1. CsKPdH2 (R3m): DFT-PBEsol (remark: without LO-TO splitting) ω_max(Γ) 1776 cm^-1
2. zircon DyO4V: r²SCAN, Reuss's bound at 300 K bulk modulus 139 GPa; vs experiment: bulk modulus = 118 GPa (powder, high-pressure X-ray diffraction in boron nitride)
3. half-Heusler PtSnTi, calculated at 600 K: DFT-r2SCAN lattice thermal conductivity 8.7 W/(m·K), phonon thermal conductivity of the isotopically pure crystal 8.8 W/(m·K), κ_L at 100 nm grain size 4.8 W/(m·K), lattice thermal diffusivity 4.2 mm²/s, constant-volume heat capacity 2.06 MJ/(m³ K), specific-heat-weighted anharmonic phonon linewidth in percent of frequency 1.2
4. CLa2N2O4Si (P21/c, no. 14), electrons: r²SCAN with spin–orbit coupling (remark: The electrons are so heavy that they may hop rather than move in bands, which the calculation assumes) Seebeck coefficient S at T = 900 K and doping concentration 1e+18 cm⁻³ -880 μV K⁻¹, Seebeck coefficient S at T = 900 K and doping concentration 1e+19 cm⁻³ -682 μV K⁻¹, Seebeck coefficient S at T = 900 K and doping concentration 1e+20 cm⁻³ -484 μV K⁻¹, Seebeck coefficient S at T = 900 K and doping concentration 1e+21 cm⁻³ -285 μV K⁻¹
5. zirconium manganese phosphide (Zr2Mn12P7) (P-6, no. 174): DFT-r2SCAN cell volume per atom 13.1 Å³/atom
6. holmium gallium telluride (Ho2GaTe) (Cmcm, no. 63): r²SCAN+rVV10 crystal density 8.60 g/cm3, energy above the lowest-energy combination of other phases -3 meV/atom, total density of states (TDOS) at E_F 0.60 per eV per atom
7. CaB4S7 (Pmn21), Fe on Ca's site: r²SCAN with HSE06 band edges ZPL for capture of a valence-band hole (initial charge state -1) 2.47 eV, relaxation energy E_rel (hole capture, initial charge -1) 0.37 eV, average phonon energy ⟨ħω⟩ for hole trapping at a defect of charge -1 42 meV, lower bound on the Huang–Rhys factor S for hole capture in charge state -1 8.9, classical barrier for nonradiative hole capture in charge state -1 2.96 eV, peak photon energy emitted if hole capture by the -1 charge state is radiative 2.10 eV
8. Ce2(CN2)NCl (Cmmm): DFT-r2SCAN ΔH_f -1.55 eV per atom
9. CoPS (Pca21, no. 29): DFT-r2SCAN shear modulus 138 GPa, Young's modulus E 321 GPa, Poisson coefficient 0.16, crystal density 5.13 g/cm3, bulk modulus 159 GPa, universal anisotropy 0.21; vs experiment: CoPS (pyrite-type derivative): density = 5.08 g/cm³ (298 K, tetragonal, X-ray density)
10. strontium rhodium gold antimonide (Sr2Rh4AuSb3) (P-4m2, no. 115): DFT-r2SCAN Sr-4d N(E_F) per eV per Sr atom 0.42, Rh-4d N(E_F) per eV per Rh atom 0.81, Au-5d N(E_F) per eV per Au atom 0.23, Sb-5s N(E_F) per eV per Sb atom 0.038, Sb-5p N(E_F) per eV per Sb atom 0.54
11. zinc antimonide (ZnSb) (Imm2, no. 44): r²SCAN+rVV10 unscreened free-electron (Drude) plasma energy 5.30 eV, minimum unscreened ħω_p over polarizations 1.91 eV, lowest plasmon excitation energy 13.52 eV, opaque-surface solar absorptance α_sol 50 %, width of the hyperbolic region 1.54 eV
12. Mn2TaGa (Fm-3m): DFT-r2SCAN DOS at E_F 0.68 per eV per atom
13. As4Cd2Ge (Pnma, no. 62), manganese replacing germanium, 1/4 substitution: DFT-HSE06 (remark: doubtful) ΔE_sub 0.97 eV
14. Ca4IrAg intermetallic (C2/c, no. 15): DFT-r2SCAN number of electrons in occupied 5d states per Ir atom 8.8, centre of gravity of the occupied Ir 5d states with respect to the Fermi energy -2.09 eV, number of electrons in occupied 4d states per Ag atom 9.9, centre of gravity of the occupied Ag 4d states with respect to the Fermi energy -5.04 eV
15. monoclinic Cu2GeS3, using the r²SCAN-relaxed structure: r²SCAN0 calculated minimum direct energy gap 2.04 eV; vs experiment: band gap = 1.59 eV (exciton photoluminescence)
16. potassium silver neptunium telluride (K2Ag2NpTe4) (C2/m, no. 12): r²SCAN+rVV10 calculated E_g 0.35 eV
17. AgLiO14S4 (P-1, no. 2): r²SCAN shifted to the HSE06 gap 589 nm refractive index along an indicatrix axis inclined at 49° to b 1.63, 589 nm refractive index along an indicatrix axis inclined at 48° to b 2.31, refractive index (589 nm, 31° from c) 2.91
18. potassium lanthanum oxide (KLaO2) (P63/mmc, no. 194): r²SCAN+D3(BJ)-ATM (remark: without LO-TO splitting) ω_max(Γ) 446 cm^-1
19. magnesium oxide (MgO): r²SCANh Debye temperature 967 K; vs experiment: Debye temperature = 936 K (periclase, from elastic constants, from room-temperature mean sound velocity)
20. lithium strontium plutonium bromide (Li2SrPuBr8) (P-1, no. 2): r²SCAN+U total magnetic moment per atom 0.33 μ_B/atom
21. ordered Sr0.2Ca0.8Te (I4/mmm, no. 139): r²SCAN+rVV10 specific heat capacity at constant volume c_V (T = 298 K) 0.273 J g⁻¹ K⁻¹
22. lanthanum silver carbide (LaAgC) (C2/m, no. 12): DFT-r2SCAN first-neighbor distance r(C–C) 1.33 Å, closest La–C contact distance 2.58 Å, first-neighbor distance r(Ag–Ag) 2.65 Å
23. silver cadmium tin sulfide (Ag2CdSnS4) (Pm, no. 6), electrons: r²SCAN with spin–orbit coupling (remark: The undoped crystal's own electrons and holes change the coefficient by 10 μV/K or more up to 10¹⁹ per cm³ at 300 K, up to 10¹⁹ at 600 K and up to 10²⁰ at 900 K, and the second set's often at heavier doping and lower temperature too. Those values hang on the gap, and on giving electrons and holes the same relaxation time. r2SCAN can close a real gap. HSE06 gives these bands a gap of 0.41 eV) (S²σ/τ)_max at room temperature 2.6 ×10¹⁰ W/(m K² s), (S²σ/τ)_max at T = 600 K 8.4 ×10¹⁰ W/(m K² s), (S²σ/τ)_max at T = 900 K 15 ×10¹⁰ W/(m K² s)
24. AlSiSe3 (P-31m), at 600 K: r²SCAN+rVV10 cubic anharmonic force as a percentage of the harmonic force at classical thermal displacements 21, four-phonon scattering as a percentage of all scattering of heat-carrying phonons 8, coherences' conductivity κ_C as a percentage of total lattice thermal conductivity 7
25. Sc4RuPt3 (I4/mmm): DFT-r2SCAN resistivity × MFP, worst axis 15.4 ×10⁻¹⁶ Ω m²
26. Mn3Ni intermetallic (P63/mmc, no. 194): r²SCAN with spin–orbit coupling magnetization due to electron spin 0.79 T
27. Ba2Sr2In3 (R-3m): DFT-r2SCAN magnetic moment on the barium atom 0.04 μB, magnetic moment on the strontium atom 0.03 μB
28. μ-Fe7Mo6: DFT-r2SCAN bulk modulus 188 GPa
29. TiCu6Zn5 intermetallic (Cmmm, no. 65): DFT-r2SCAN mean Bader effective charge Q_B of Ti 1.35 e, mean Bader effective charge Q_B of Cu -0.33 e, mean Bader effective charge Q_B of Zn 0.12 e
30. NOPTh2 (P3m1, no. 156), calculated at 300 K: DFT-r2SCAN phonon frequency at 50% of cumulative κ_lat (grain size 100 nm) 81 cm^-1, phonon frequency at 90% of cumulative κ_lat (grain size 100 nm) 157 cm^-1
31. MnRuCoSn intermetallic (F-43m, no. 216), neutral ruthenium antisite on the cobalt site, 32-atom simulation cell, with respect to the elemental phases: DFT-r2SCAN (remark: doubtful) formation enthalpy -0.32 eV
32. Sc2MgCu intermetallic (P4/mmm, no. 123): DFT-r2SCAN colour parameter L* 80, colour parameter a* -3, CIE 1976 b* coordinate 11, chroma in the CIE L*a*b* colour space 11